Calculated properties

formula & space group & case & theory & remark & result & measured \\
\hline
KCuC$_{2}$ & P4$_{2}$/mmc & - & PET-OMat-S (machine-learned potential) & - & minimum optical phonon frequency ω$_{min}$ at the Γ point (imaginary modes negative) -45.60 cm-1 & - \\
LaCo$_{2}$B$_{2}$ & I4/mmm & - & r²SCAN & - & mean onsite force constant of the lanthanum atoms 95 N/m; mean onsite force constant of the cobalt atoms 278 N/m; mean onsite force constant of the boron atoms 186 N/m & - \\
AgCd$_{2}$GaTe$_{4}$ & I$\bar{4}$2m & +1% biaxial strain parallel to (001), zero out-of-plane strain & PET-OMAD-S (machine-learned potential) & without LO-TO splitting & maximum zone-center phonon frequency (no LO-TO splitting) 189 cm-1 & - \\
Cu$_{2}$CdGeS$_{2}$Se$_{2}$ & Fmm2 & -3.6% isotropic strain within the (001) plane & GGA-PBEsol & - & minimum optical phonon frequency ω$_{min}$ at the Γ point (imaginary modes negative) 48.34 cm-1 & - \\
Sr$_{2}$Ca$_{3}$Sb$_{4}$ & P2$_{1}$/c & holes in the valence band & r2SCAN + spin-orbit coupling & The undoped crystal's own electrons and holes change the coefficient by 10 μV/K or more up to 10¹⁸ per cm³ at 300 K, up to 10²⁰ at 600 K and up to 10²⁰ at 900 K, and the second set's often at heavier doping and lower temperature too. Those values, of which some even have their sign reversed, hang on the gap, and on giving electrons and holes the same relaxation time. r2SCAN usually makes a gap too narrow. HSE06 gives these bands a gap of 0.52 eV & S at carrier concentration 1e+18 cm⁻³ and T = 300 K 344 uV/K; S at carrier concentration 1e+19 cm⁻³ and T = 300 K 319 uV/K; S at carrier concentration 1e+20 cm⁻³ and T = 300 K 153 uV/K; S at carrier concentration 1e+21 cm⁻³ and T = 300 K 55 uV/K & - \\
Ba$_{2}$HfTe$_{2}$S$_{2}$ & I4/mmm & negative charge carriers (e⁻) & r2SCAN + spin-orbit coupling & The undoped crystal's own electrons and holes change the coefficient by 10 μV/K or more up to 10¹⁹ per cm³ at 600 K and up to 10¹⁹ at 900 K, and the second set's often at heavier doping and lower temperature too. Those values hang on the gap, and on giving electrons and holes the same relaxation time. r2SCAN usually makes a gap too narrow. HSE06 gives these bands a gap of 0.56 eV & S at carrier concentration 1e+18 cm⁻³ and T = 900 K -87 uV/K; S at carrier concentration 1e+19 cm⁻³ and T = 900 K -153 uV/K; S at carrier concentration 1e+20 cm⁻³ and T = 900 K -145 uV/K & - \\
BaInF5 & C2/c & - & r²SCAN & - & calculated band-gap energy 6.0 eV & - \\
Bi$_{2}$Mg$_{4}$O$_{9}$ & P$\bar{3}$c1 & neutral vacancy on the magnesium sublattice, Wyckoff position 4d (1/3, 2/3, 0.31), Mg-rich conditions & r²SCAN & - & total magnetic moment change ΔM 0.0 μB & - \\
Li$_{2}$NiP$_{2}$S$_{6}$ & P312 & - & r²SCAN & - & shortest P–S distance 2.03 Å; shortest Ni–S distance 2.48 Å; shortest Li–S distance 2.59 Å & - \\
WS2 & P-6m2 & electrons & r2SCAN + spin-orbit coupling & The undoped crystal's own electrons and holes change the coefficient by 10 μV/K or more up to 10¹⁸ per cm³ at 900 K, and the second set's often at heavier doping and lower temperature too. Those values hang on the gap, and on giving electrons and holes the same relaxation time. r2SCAN usually makes a gap too narrow. HSE06 gives these bands a gap of 1.59 eV & S at carrier concentration 1e+18 cm⁻³ and T = 600 K -686 uV/K; S at carrier concentration 1e+19 cm⁻³ and T = 600 K -489 uV/K; S at carrier concentration 1e+20 cm⁻³ and T = 600 K -296 uV/K; S at carrier concentration 1e+21 cm⁻³ and T = 600 K -133 uV/K & - \\
triiron aluminide & Pm$\bar{3}$n & - & r2SCAN + spin-orbit coupling & - & orbital magnetic moment of iron with spins along the a axis 0.051 μB; orbital magnetic moment of aluminum with spins along the a axis 0.006 μB & - \\
La3Rh4Sn4 & Immm & - & r²SCAN & - & Im ε$_{inter}$ at ħω = 0.5 eV 47; Im ε$_{inter}$ at ħω = 0.75 eV 28; Im ε$_{inter}$ at ħω = 1 eV 26; Im ε$_{inter}$ at ħω = 1.25 eV 26; Im ε$_{inter}$ at ħω = 1.5 eV 28; Im ε$_{inter}$ at ħω = 2 eV 18 & - \\
orthorhombic lanthanum scandate & Pnma & - & HSE & - & calculated direct gap E$_{g}$^dir 5.86 eV & band gap = 6.0 eV (onset of optical conductivity) \\
GaAl$_{2}$V$_{3}$O$_{12}$ & I$\bar{4}$ & (101) surface & r²SCAN & may be polar & surface formation energy 0.9 J/m2 & - \\
α-tellurium monoiodide & P$\bar{1}$ & - & HSE & - & calculated direct gap E$_{g}$^dir 1.43 eV; calculated E$_{g}$ (with SOC) 1.38 eV; calculated direct gap E$_{g}$,dir with spin-orbit coupling included 1.41 eV & band gap = 1.1 eV (300 K, thermal activation), optical gap = 1.32 eV (α, single crystal, 300 K, allowed transition, optical absorption) \\
K2CuRhCl6 & Fm-3m & - & r²SCAN & - & energy spacing of the two uppermost valence bands 0.00 eV & - \\
InAs–In$_{0.75}$Al$_{0.25}$As$_{0.9375}$Sb$_{0.0625}$ heterointerface on a (001) InAs substrate & - & - & HSE06 + spin-orbit coupling & - & conduction band offset (In$_{0.75}$Al$_{0.25}$As$_{0.9375}$Sb$_{0.0625}$ relative to InAs) 0.313 eV; valence band offset (InAs relative to In$_{0.75}$Al$_{0.25}$As$_{0.9375}$Sb$_{0.0625}$) 0.00612 eV; calculated E$_{g}$(InAs) 0.300 eV; calculated E$_{g}$(In$_{0.75}$Al$_{0.25}$As$_{0.9375}$Sb$_{0.0625}$) 0.619 eV & - \\
Ag$_{2}$MgF$_{8}$ & P2$_{1}$/c & at T = 300 K & r²SCAN & - & phononic part of the thermal conductivity for heat flow along the crystallographic a axis 2.7 W m⁻¹ K⁻¹; lattice thermal conductivity along the b axis 1.1 W m⁻¹ K⁻¹; lattice thermal conductivity along the c axis 2.2 W m⁻¹ K⁻¹ & - \\
tetradymite-type Sb2Te2Se & R-3m & Sb 3d5/2 core level & HSE & - & core-electron binding energy (CEBE) measured from the VB top 526.19 eV & - \\
Mn$_{3}$SBr$_{7}$ & P3 & - & r2SCAN+U+rVV10 shifted to the HSE06 gap & - & calculated absorption threshold measured from the band-gap energy 0.27 eV; photon energy hν at the 10 per micron onset of direct absorption 1.14 eV; direct-transition absorption coefficient α(589 nm) 30 per μm; ideal solar conversion efficiency of a 0.5 micron thick PV cell without phonon-assisted absorption 21.5 % & - \\
SrRh2B2 & Fddd & - & r²SCAN & - & unscreened plasma energy of the conduction electrons 2.37 eV; smallest principal value of unscreened ħω_p 1.78 eV; lowest plasmon excitation energy 12.89 eV; total solar absorptance of an opaque surface 51 %; luminous transmittance T$_{lum}$ for a 10 nm thin film 24 %; spectral width of the hyperbolic regime 0.01 eV & - \\
KAg$_{3}$Cl$_{4}$ & I$\bar{4}$2m & - & r2SCAN+rVV10 & - & effective mass of electrons in the (001) plane 0.28 m_e; electron effective mass m$_{e}$* along the c direction 0.52 m_e & - \\
LaCdSi & Cmcm & - & MACE-MPA-0 (machine-learned potential) & - & volume per atom 25 Å³/atom & - \\
CaPd2As2 & P4/mmm & - & r²SCAN & - & 450 nm reflectance 32 %; 550 nm reflectance 45 %; 633 nm reflectance 46 %; 650 nm reflectance 46 % & - \\
Sc3O2Se2 & C2/m & - & r²SCAN & - & optical absorption per unit volume of a small spherical particle in water between 400 and 700 nm 3.6 μm²/μm³; optical absorption per unit volume of a small spherical particle in water between 700 and 1350 nm 14 μm²/μm³ & - \\
Li2Fe(CO3)(PO4) & P-1 & - & r2SCAN+U & - & main component V$_{zz}$ of the EFG tensor at Fe -1.44 ×10²¹ V/m²; Fe quadrupolar asymmetry parameter η$_{Q}$ 0.74; main component V$_{zz}$ of the EFG tensor at C 3.05 ×10²¹ V/m²; C quadrupolar asymmetry parameter η$_{Q}$ 0.35; main component V$_{zz}$ of the EFG tensor at P -1.43 ×10²¹ V/m²; P quadrupolar asymmetry parameter η$_{Q}$ 0.47 & - \\
Lu2Ge2O7 & P-1 & - & r2SCAN shifted to the HSE06 gap & - & index of refraction at 34° to the b-axis for a wavelength of 589 nm 1.88; refractive index (589 nm, 40° from c) 1.89; refractive index at 589 nm in a direction 46° from the a axis 1.91 & - \\
Cs$_{2}$AgMg$_{2}$F$_{7}$ & I4/mmm & - & HSE & - & calculated direct gap E$_{g}$^dir 5.59 eV; calculated E$_{g}$ (with SOC) 5.34 eV; calculated direct gap E$_{g}$,dir with spin-orbit coupling included 5.41 eV & - \\
SnSb$_{2}$O$_{3}$Br$_{2}$ & P2$_{1}$/m & - & r2SCAN+rVV10 & - & E_above_hull 77 meV atom⁻¹; cohesive energy of the solid 3.76 eV per atom; ρ 4.92 g/cm^3; SOC-corrected formation energy -1.178 eV per atom & - \\
CuNb$_{13}$O$_{33}$ & C2/m & +3% isotropic strain within the (100) plane & GGA-PBEsol & - & total energy per atom referenced to zero strain 21.28 meV atom⁻¹; average in-plane stress (tensile positive) 7.748 GPa & - \\
Sc$_{2}$NiIn$_{8}$ & P4/mmm & - & r²SCAN & metallic, and in good metals electrons carry most of the heat & B/G ratio 2.63; v$_{l}$ 3.81 km/s; S-wave velocity V$_{S}$ 1.91 km/s; mean sound velocity v$_{m}$ 2.15 km/s; θ$_{Debye}$ 229 K; minimum lattice thermal conductivity 0.55 W m⁻¹ K⁻¹ & - \\
PbBAsO$_{5}$ & P3$_{1}$ & - & r²SCAN & - & density of states effective mass for electrons 1.8 m_e; conduction-band effective DOS at room temperature 6.1e+19 cm⁻³; energy separation between the two lowest conduction bands 0.41 eV; effective mass of holes 2.9 m_e; density-of-states mass m$_{d}$* for holes 5.8 m_e; effective valence band density of states (300 K) 3.5e+20 cm⁻³ & - \\